SiN [No. 61] / r2SCAN / electron DOS mass: 2.34 m₀ / m*_e along the lightest axis: 1.08 m₀ / maximum directional electron effective mass: 1.54 m₀ / energy separation to the next conduction band at the CBM: 0.20 eV / valence-band DOS effective mass: 0.58 m₀ / smallest principal effective mass of holes: 0.27 m₀
Zr6PdAl [Pm-3] / isotropic Eliashberg theory in PBEsol / superconducting T_c within the isotropic approximation to Eliashberg theory: 4.8 K
Sr2ZnN2 [No. 139] / PBEsol / lattice parameter a: 3.826 angstrom / lattice parameter c: 12.71 angstrom / theoretical density: 4.793 g cm⁻³ / avg. NN distance r_NN: 2.102 angstrom / shortest Sr–X distance (X in the first shell): 2.519 angstrom / maximum distance from Sr to its first-shell neighbors: 2.712 angstrom [experimental value: a = 3.857, c = 12.935 Å (diffraction)]
ZrTiN2 [No. 166] / vdW-DF2 / computed bandgap: 0.00 eV